DFT results

compound & space group & system & functional & remark & result & experimental value \\
\hline
gallium tantalate & #216 & - & r2SCANh+SOC & - & calculated smallest direct gap 6.259 eV & - \\
HfPt2S6 & #162 & - & LAK & - & calculated smallest direct gap 1.606 eV & - \\
scheelite strontium tungstate & #88 & - & DD-r2SCANH+SOC & - & calculated smallest direct gap 7.553 eV & - \\
CdGa4As4S & #160 & in the ZnGa4As4S lattice & HSE06 & - & calculated smallest direct gap 1.667 eV & - \\
Sr2CuO2Cl & #166 & - & HSE06 & - & calculated smallest direct gap 4.318 eV & - \\
SnZnSSe & #156 & biaxially strained by +1% in the (0001) plane & evGW0@r2SCAN & - & calculated smallest direct gap 1.793 eV & - \\
Si3C4 & #12 & in the Ge3C4 lattice & rMS-RPBEl & - & calculated smallest direct gap 1.750 eV & - \\
K5AuO2Se & P4/mmm & - & BLYP & - & calculated smallest direct gap 1.712 eV & - \\
Ba2GaSbO6 & #225 & - & GW (G0W0@r2SCAN) & - & calculated smallest direct gap 2.243 eV & - \\
Hg2GeTe4 & #82 & - & HSEsol & - & calculated smallest direct gap 0.794 eV & band gap 0.4 eV (polycrystal, Goldsmid-Sharp estimate from the measured Seebeck maximum) \\
ScSiGeTaO8 & #119 & biaxially strained by +2.4% in the (001) plane & B3LYP & - & calculated smallest direct gap 5.863 eV & - \\
Li2HgSe & Fm-3m & - & GW (G0W0@HSE06) & - & calculated smallest direct gap 0.153 eV & - \\
K2ScAlF4Cl4 & I4/mmm & - & HSE06 & - & calculated smallest direct gap 6.119 eV & - \\
ZrMo3S8 & #44 & +2% equibiaxial strain in (010), other strain components zero & GFN1-xTB (tight binding) & doubtful: it relaxed to a cell whose proportions differ from the given one's by over 8% & calculated smallest direct gap 0.250 eV & - \\
GaSCl & #38 & - & LDA & doubtful: it relaxed to a cell whose proportions differ from the given one's by over 8% & calculated smallest direct gap 2.053 eV & - \\
ZrPt2SSe5 & #156 & - & r2SCAN+D3(BJ) & doubtful: the gap is so narrow that the bands may be crossed or inverted & calculated smallest direct gap 0.640 eV & - \\
Sn2Ta2O7 & #12 & +3% equibiaxial strain in (001), other strain components zero & revTPSS & - & calculated smallest direct gap 2.250 eV & - \\
Rb3ReO4 & #44 & ε_[001] = -1.2%, uniaxial & r²SCAN & - & calculated smallest direct gap 2.175 eV & - \\
GaAsSSe3 & #1 & - & HSE06 & - & calculated smallest direct gap 2.292 eV & - \\
La2ScAlO6 & R-3 & - & TPSSh & - & calculated smallest direct gap 5.476 eV & - \\
beryllium telluride & #136 & - & HSE06 & - & calculated smallest direct gap 2.958 eV & BeTe (F-43m): smallest direct gap 4.1 eV (298 K) \\
Lu2MoWN6 & R3 & - & HSE06 & - & calculated smallest direct gap 2.476 eV; median energy of the optical transitions 4.730 eV & - \\
PbSnSeTe & #99 & uniaxial strain ∥ [001]: +3%, transverse dimensions constant & optPBE-vdW & - & calculated smallest direct gap 0.257 eV & - \\
C6H8O5 & #13 & - & rVV10 & - & calculated smallest direct gap 3.031 eV & - \\